At the r2SCAN level, Sc₉In₂Ga [#123] shows a hull distance of 32 meV per atom, a cohesion energy of 4.02 eV atom⁻¹, a density of states at the Fermi level of 0.62 per eV per atom, a band-structure Sommerfeld coefficient γ_band of 17.4 mJ/(mol K²) and a crystallographic density Dx of 4.33 g/cm3. At the r2SCAN level, Mo₂CrRh₉ [#123] shows a hull distance of 23 meV per atom, a cohesion energy of 5.51 eV atom⁻¹, a density of states at the Fermi level of 0.74 per eV per atom, a band-structure Sommerfeld coefficient γ_band of 20.9 mJ/(mol K²) and a crystallographic density Dx of 11.62 g/cm3. According to r2SCAN, MgPd₂Bi [#123] has a hull distance of 81 meV per atom, a cohesion energy of 3.48 eV atom⁻¹, a density of states at the Fermi level of 0.36 per eV per atom, a band-structure Sommerfeld coefficient γ_band of 3.36 mJ/(mol K²), a crystallographic density Dx of 10.04 g/cm3 and a formation energy E_f calculated with spin–orbit coupling (SOC) of -0.387 eV atom⁻¹. According to r2SCAN, MgNiAl₂ [#62] has a hull distance of 22 meV per atom, a cohesion energy of 3.77 eV atom⁻¹, a density of states at the Fermi level of 0.22 per eV per atom, a band-structure Sommerfeld coefficient γ_band of 2.04 mJ/(mol K²) and a crystallographic density Dx of 3.68 g/cm3. According to r2SCAN, Ti₆AlGe [#187] has a hull distance of 34 meV per atom, a cohesion energy of 4.81 eV atom⁻¹, a density of states at the Fermi level of 0.61 per eV per atom, a band-structure Sommerfeld coefficient γ_band of 11.52 mJ/(mol K²) and a crystallographic density Dx of 4.95 g/cm3. At the r2SCAN+rVV10, harmonic level, ZnGaAsS [#31] shows a band-edge frequency ratio f_upper/f_lower of the first phononic bandgap calculated with r2SCAN (1 if no gap exists) of 1, a ZPVE (r²SCAN) of 36.7 meV per atom and a phonon entropy at 298 K calculated with r2SCAN of 123.6 J/(mol K). At the r2SCAN level, GeV₄Te₄S₄ [#216] shows a CV,m at 50 K of 88 J/(mol K), a CV,m at 100 K of 186 J/(mol K), a CV,m at 200 K of 270 J/(mol K), a CV,m at 298 K of 298 J/(mol K), a CV,m at 600 K of 317 J/(mol K) and a CV,m at 1000 K of 321 J/(mol K). At the r2SCAN level, Y2Co17 [P63/mmc] shows a hull distance of 2 meV per atom, a cohesion energy of 4.73 eV atom⁻¹, a density of states at the Fermi level of 0.90 per eV per atom, a band-structure Sommerfeld coefficient γ_band of 40.1 mJ/(mol K²) and a crystallographic density Dx of 8.22 g/cm3. Experimentally, it has a density of 8.003 g/cm³ (Th2Ni17 type, X-ray density). According to r2SCAN+rVV10, 1T-cobalt ditelluride (CoTe2) has a hull distance of 21 meV per atom, a cohesion energy of 3.50 eV atom⁻¹, a density of states at the Fermi level of 0.45 per eV per atom, a band-structure Sommerfeld coefficient γ_band of 3.15 mJ/(mol K²), a crystallographic density Dx of 7.74 g/cm3 and a formation energy E_f calculated with spin–orbit coupling (SOC) of -0.170 eV atom⁻¹. In the lab, CoTe2 (Pnnm) shows a Sommerfeld coefficient of 12.45 mJ/(mol K²) (below 7 K, from the heat capacity, on a single crystal) and a formation enthalpy of -19.5 kcal/mol (measured at 603-723 K, corrected to 298 K with estimated heat capacity change, emf cell). In the lab, CoTe2 (marcasite, Pnnm) shows a cohesive energy of 3.1 eV per atom (atomization enthalpy at 298 K, emf cell) and a density of 8 g/cm³ (from X-ray cell). According to PBEsol+DMFT, IrRu₇ [#225] has a γ of 22.864 mJ/(mol K²). According to r2SCAN, Zr₄In₃ [#191] has a hull distance of 15 meV per atom, a cohesion energy of 4.66 eV atom⁻¹, a density of states at the Fermi level of 0.35 per eV per atom, a band-structure Sommerfeld coefficient γ_band of 5.81 mJ/(mol K²) and a crystallographic density Dx of 7.59 g/cm3. At the r2SCAN level, RbZn(HSeO₃)₂Cl [#13] shows a S_vib at 50 K of 43 J/(mol K), a S_vib at 100 K of 113 J/(mol K), a S_vib at 200 K of 225 J/(mol K), a S_vib at 298 K of 309 J/(mol K), a S_vib at 600 K of 489 J/(mol K) and a S_vib at 1000 K of 637 J/(mol K). At the r2SCAN level, Hf₃Mn₂Fe₇ [#166] shows a hull distance of 91 meV per atom, a cohesion energy of 4.95 eV atom⁻¹, a density of states at the Fermi level of 0.68 per eV per atom, a band-structure Sommerfeld coefficient γ_band of 19.1 mJ/(mol K²), a crystallographic density Dx of 10.13 g/cm3 and a formation energy E_f calculated with spin–orbit coupling (SOC) of -0.104 eV atom⁻¹. At the r2SCAN level, Fe2Rh4ZnAl [P4/mmm] shows a hull distance of 0.0 meV per atom, a cohesion energy of 5.12 eV atom⁻¹, a density of states at the Fermi level of 0.10 per eV per atom, a band-structure Sommerfeld coefficient γ_band of 1.84 mJ/(mol K²) and a crystallographic density Dx of 9.64 g/cm3. At the r2SCAN level, AgCu₃F₇ [#2] shows a S_vib at 50 K of 37 J/(mol K), a S_vib at 100 K of 103 J/(mol K), a S_vib at 200 K of 222 J/(mol K), a S_vib at 298 K of 311 J/(mol K), a S_vib at 600 K of 490 J/(mol K) and a S_vib at 1000 K of 626 J/(mol K). According to r2SCAN, NiCu₆Ga [#139] has a hull distance of 22 meV per atom, a cohesion energy of 3.94 eV atom⁻¹, a density of states at the Fermi level of 0.35 per eV per atom, a band-structure Sommerfeld coefficient γ_band of 6.56 mJ/(mol K²) and a crystallographic density Dx of 9.13 g/cm3.